Computed values

When F on O's site next to F on O's site in MgO (Fm-3m) is calculated with HSE06 hybrid DFT, the metastable double donor level (2+/+) above Ev is 6.01 eV, the metastable double donor level (2+/+) below Ec is 0.53 eV, the metastable donor level (+/0) above Ev is 5.97 eV and the metastable donor level (+/0) below Ec is 0.57 eV.

When monoclinic Cu2SiS3 (Cc) is calculated with r2SCAN + SOC, the conductivity-to-relaxation-time ratio (undoped, most conductive direction, 900 K) is 0.00065 ×10¹⁸ per Ω m s, the second-highest principal conductivity over scattering time at 900 K without doping is 0.00033 ×10¹⁸ per Ω m s and the σ3/τ (undoped, 900 K) is 0.00024 ×10¹⁸ per Ω m s.

When prilocaine (P-1) is calculated with r2SCAN+rVV10, the volume is 7.7 Å³ per atom.

When CrMnO8Sb2 (Cmmm) is calculated with r2SCAN+U, the formation energy is -1.90 eV/atom.

When MoO6Sr2V (I4/mmm) is calculated with r2SCAN+U, the maximum integrated spin magnetization within an atomic sphere is 1.28 μB.

We ran r2SCAN meta-GGA on V2Nb2CN (P3m1) and found that its average DOS within approximately ±0.2 eV of the Fermi level is 0.465 states/eV per atom.

We ran HSE06 hybrid DFT on Ta substituting for Sc in ScAgGa (P63/mmc) (1 in 12) and found that its average DOS within approximately ±0.4 eV of the Fermi level is 0.356 states/eV per atom.

Experiment gives FeVO4 (P-1) an ordered moment of 4.51 μB (for Fe, the largest of three sites, along the ellipse's major axis, at 2 K, by neutron diffraction). When FeVO4 (Imma) is calculated with SCAN+rVV10, the maximum local spin moment is 4.054 μB.

When CuZnZr4 (P4/mcc) is calculated with r2SCAN meta-GGA, the Zr 4d partial density of states at the Fermi level per eV per Zr atom is 1.39, the Cu 3d partial density of states at the Fermi level per eV per Cu atom is 0.19 and the Zn 3d partial density of states at the Fermi level per eV per Zn atom is 0.025.

When Au2BaS2 (I41/amd) (at 300 K) is calculated with r2SCAN+rVV10, the κL is 1.5 W m⁻¹ K⁻¹, the lattice thermal conductivity κl in the absence of isotopic disorder is 1.5 W m⁻¹ K⁻¹, the lattice thermal conductivity including grain-boundary scattering (100 nm grains) is 1.3 W m⁻¹ K⁻¹, the lattice thermal diffusivity (D_lat) is 1.0 mm²/s, the CV per unit volume is 1.47 MJ/(m³ K) and the anharmonic phonon line width in % of frequency (heat-capacity-weighted average) is 2.2.

We ran r2SCAN shifted to the HSE06 gap on AlS6Ti3 (P-1) and found that its refractive index at 589 nm in a direction 9° from the a axis is 0.81, its index of refraction at 39° to the b-axis for a wavelength of 589 nm is 1.72 and its index of refraction at 589 nm for light polarized perpendicular to the ab-plane is 2.85.

When Ba3O6Sc2 (I4/mmm) (at 600 K) is calculated with r2SCAN meta-GGA, the frequency at 50% cumulative lattice thermal conductivity is 64 cm⁻¹ and the frequency at 90% cumulative lattice thermal conductivity is 340 cm⁻¹.

When Fe2Zn3 (I4/mmm) is calculated with r2SCAN meta-GGA, the elastic tensor component C11 is 266 GPa, the elastic tensor component C12 is 23.5 GPa, the elastic tensor component C13 is 89.8 GPa, the elastic tensor component C33 is 178 GPa, the elastic tensor component C44 is 68.7 GPa and the elastic tensor component C66 is 8.4 GPa.

When RbK2NaBr4 (P2/m) is calculated with r2SCAN meta-GGA, the density ρ is 2.985 g cm⁻³, the average distance from each atom to its closest neighbor is 3.215 Å, the cell length a is 8.005 Å, the b-axis lattice constant is 4.628 Å, the lattice parameter c is 8.055 Å and the cell angle beta (conventional cell) is 109.3 deg.

We ran HSE06 hybrid DFT on Cl4CuLa (I41/amd) and found that its calculated direct band gap is 4.28 eV, its calculated band gap with SOC is 4.20 eV and its calculated direct gap Eg,dir with spin-orbit coupling included is 4.24 eV.

When holes in Ba2HoSbO6 (Fm-3m) is calculated with HSE06 hybrid DFT, the thermoelectric power at 300 K and a carrier density of 1e+18 cm⁻³ is 744 uV/K, the thermoelectric power at 300 K and a carrier density of 1e+19 cm⁻³ is 545 uV/K, the thermoelectric power at 300 K and a carrier density of 1e+20 cm⁻³ is 348 uV/K and the thermoelectric power at 300 K and a carrier density of 1e+21 cm⁻³ is 161 uV/K.